According to r2SCAN shifted to the HSE06 gap, Na3YB2O6 [P21/c, #14] has a n(589 nm) at 15° from the a axis of 1.61, an index of refraction for b-polarized light (589 nm) of 1.63 and a principal refractive index at 589 nm (axis inclined 43° to c) of 1.64.
According to r2SCAN shifted to the HSE06 gap, OsRb2F6 [I4/mmm, #139] has an index of refraction at 589 nm for light polarized perpendicular to the c-axis of 1.53 and a refractive index at 589 nm for light polarized along c of 1.54.
According to r2SCAN+rVV10 shifted to the HSE06 gap, HfY3K3Se8 [R-3m, #166] has an index of refraction at 589 nm for light polarized perpendicular to the c-axis of 2.60 and a refractive index at 589 nm for light polarized along c of 2.33.
At the r2SCAN shifted to the HSE06 gap level, Ca3Ga3SbSi2O14 [P321] shows an index of refraction at 589 nm for light polarized perpendicular to the c-axis of 1.75 and a refractive index at 589 nm for light polarized along c of 1.77.
According to r2SCAN+U shifted to the HSE06 gap, CoSO4F [P-1, #2] has a principal refractive index at 589 nm (57° from b) of 1.94, a n(589 nm) at 55° from the a axis of 2.04 and a principal refractive index at 589 nm (41° from b) of 2.17.
At the r2SCAN+rVV10 shifted to the HSE06 gap level, C12H14Cl4N2Pt [P-1, #2] shows a principal refractive index at 589 nm (43° from b) of 1.64, a principal refractive index at 589 nm (axis inclined 46° to c) of 1.98 and a n(589 nm) at 38° from the a axis of 2.01.
According to r2SCAN+rVV10 shifted to the HSE06 gap, LuBr3 [R-3, #148] has an index of refraction at 589 nm for light polarized perpendicular to the c-axis of 1.95 and a refractive index at 589 nm for light polarized along c of 1.92.
At the r2SCAN+rVV10 shifted to the HSE06 gap level, C6H6ONBr [P21, #4] shows a n(589 nm) at 21° from the a axis of 1.61, an index of refraction for b-polarized light (589 nm) of 1.83 and a principal refractive index at 589 nm (axis inclined 21° to c) of 2.04.
At the r2SCAN+rVV10 shifted to the HSE06 gap level, LiPdI4O12 [P-1, #2] shows a principal refractive index at 589 nm (axis inclined 13° to c) of 2.23, a n(589 nm) at 13° from the a axis of 2.34 and a principal refractive index at 589 nm (11° from b) of 2.45.
At the r2SCAN shifted to the HSE06 gap + SOC level, UBa2Li2O6 [R-3m, #166] shows an index of refraction at 589 nm for light polarized perpendicular to the c-axis of 1.91 and a refractive index at 589 nm for light polarized along c of 1.99.
According to r2SCAN+rVV10 shifted to the HSE06 gap, K2PdSb2 [Cmcm] has a refractive index for 589 nm light polarised parallel to the a-axis of 3.11, an index of refraction for b-polarized light (589 nm) of 4.08 and a refractive index at 589 nm for light polarized along c of 4.61.
At the r2SCAN+U shifted to the HSE06 gap level, Fr2RbNiF6 [I4/mmm] shows an index of refraction at 589 nm for light polarized perpendicular to the c-axis of 1.63 and a refractive index at 589 nm for light polarized along c of 1.56.
According to r2SCAN shifted to the HSE06 gap, MgP2 [Cmce, #64] has a refractive index for 589 nm light polarised parallel to the a-axis of 3.80, an index of refraction for b-polarized light (589 nm) of 3.75 and a refractive index at 589 nm for light polarized along c of 3.60.
At the r2SCAN+rVV10 shifted to the HSE06 gap level, SnS2O6F2 [P21/c, #14] shows a n(589 nm) at 32° from the a axis of 1.68, an index of refraction for b-polarized light (589 nm) of 1.73 and a principal refractive index at 589 nm (axis inclined 11° to c) of 1.73.
At the r2SCAN+rVV10 shifted to the HSE06 gap level, C6H5FN2O4 [Pc] shows a n(589 nm) at 40° from the a axis of 1.49, an index of refraction for b-polarized light (589 nm) of 1.59 and a principal refractive index at 589 nm (axis inclined 44° to c) of 1.86.
According to r2SCAN shifted to the HSE06 gap, AuGeP [R3m, #160] has an index of refraction at 589 nm for light polarized perpendicular to the c-axis of 3.95 and a refractive index at 589 nm for light polarized along c of 4.04.
According to r2SCAN shifted to the HSE06 gap, BaSi2O5 [Pnma] has a refractive index for 589 nm light polarised parallel to the a-axis of 1.60, an index of refraction for b-polarized light (589 nm) of 1.61 and a refractive index at 589 nm for light polarized along c of 1.62. When it is measured, the refractive index is 1.617 (sanbornite (β, orthorhombic), at 589 nm, single value for biaxial crystal).
According to r2SCAN shifted to the HSE06 gap, PbCuHF6 [P-1, #2] has a n(589 nm) at 40° from the a axis of 1.62, a principal refractive index at 589 nm (44° from b) of 1.97 and a principal refractive index at 589 nm (axis inclined 34° to c) of 2.47.
According to r2SCAN+rVV10 shifted to the HSE06 gap, CsTl2BiBr6 [R3] has an index of refraction at 589 nm for light polarized perpendicular to the c-axis of 2.11 and a refractive index at 589 nm for light polarized along c of 2.09.
According to r2SCAN+rVV10 shifted to the HSE06 gap, SeAt [P-1, #2] has a principal refractive index at 589 nm (axis inclined 21° to c) of 3.06, a n(589 nm) at 42° from the a axis of 2.82 and a principal refractive index at 589 nm (11° from b) of 4.40.
At the r2SCAN+U+rVV10 shifted to the HSE06 gap level, scacchite (MnCl2) [R-3m] shows an index of refraction at 589 nm for light polarized perpendicular to the c-axis of 1.86 and a refractive index at 589 nm for light polarized along c of 1.81. As measured, it has a refractive index of 1.708 (powder, at 589 nm, in the basal plane, grain immersion in white light) and a refractive index of 1.622 (powder, at 589 nm, along c, grain immersion in white light).
According to r2SCAN+U shifted to the HSE06 gap, Ni3Li2AsO8 [R-3, #148] has an index of refraction at 589 nm for light polarized perpendicular to the c-axis of 2.46 and a refractive index at 589 nm for light polarized along c of 2.61.
At the r2SCAN+rVV10 shifted to the HSE06 gap level, BiYTl2S4 [P2/m, #10] shows a n(589 nm) at 12° from the a axis of 3.48, an index of refraction for b-polarized light (589 nm) of 3.57 and a principal refractive index at 589 nm (axis inclined 30° to c) of 3.70.
According to r2SCAN shifted to the HSE06 gap, AgK2RbO2 [Pnnm, #58] has a refractive index for 589 nm light polarised parallel to the a-axis of 1.88, an index of refraction for b-polarized light (589 nm) of 1.90 and a refractive index at 589 nm for light polarized along c of 1.82.
At the r2SCAN+rVV10 shifted to the HSE06 gap level, TaRbOBr2Cl2 [C2, #5] shows an index of refraction for b-polarized light (589 nm) of 1.97, a principal refractive index at 589 nm (axis inclined 39° to c) of 2.00 and a n(589 nm) at 24° from the a axis of 2.17.
According to r2SCAN+rVV10 shifted to the HSE06 gap, SnMg2CaCl8 [P2/m, #10] has a principal refractive index at 589 nm (axis inclined 40° to c) of 1.90, a n(589 nm) at 39° from the a axis of 1.91 and an index of refraction for b-polarized light (589 nm) of 1.92.
According to r2SCAN shifted to the HSE06 gap, V4NbTa3O20 [Pm, #6] has a n(589 nm) at 16° from the a axis of 2.14, a principal refractive index at 589 nm (axis inclined 16° to c) of 2.14 and an index of refraction for b-polarized light (589 nm) of 2.16.
At the r2SCAN+rVV10 shifted to the HSE06 gap level, C5H3AgN6 [P21/c, #14] shows a n(589 nm) at 9° from the a axis of 1.71, an index of refraction for b-polarized light (589 nm) of 2.17 and a refractive index (589 nm, nearly ⊥ ab plane) of 2.32.
At the r2SCAN+rVV10 shifted to the HSE06 gap level, InBiS [Pnma, #62] shows a refractive index for 589 nm light polarised parallel to the a-axis of 4.24, an index of refraction for b-polarized light (589 nm) of 3.90 and a refractive index at 589 nm for light polarized along c of 4.03.
At the r2SCAN shifted to the HSE06 gap + SOC level, Bi2Ba2O2S3 [C2/m, #12] shows a refractive index at 589 nm for light polarized along c of 2.39, a refractive index along a* (λ = 589 nm) of 3.58 and an index of refraction for b-polarized light (589 nm) of 3.87.
At the r2SCAN+rVV10 shifted to the HSE06 gap level, CsTl2BS3 [P21/m] shows a principal refractive index at 589 nm (axis inclined 33° to c) of 2.40, a n(589 nm) at 38° from the a axis of 2.65 and an index of refraction for b-polarized light (589 nm) of 2.88.
At the r2SCAN+rVV10 shifted to the HSE06 gap level, C10H14N2O4Se [P21, #4] shows a principal refractive index at 589 nm (axis inclined 17° to c) of 1.73, an index of refraction for b-polarized light (589 nm) of 1.77 and a n(589 nm) at 17° from the a axis of 1.85.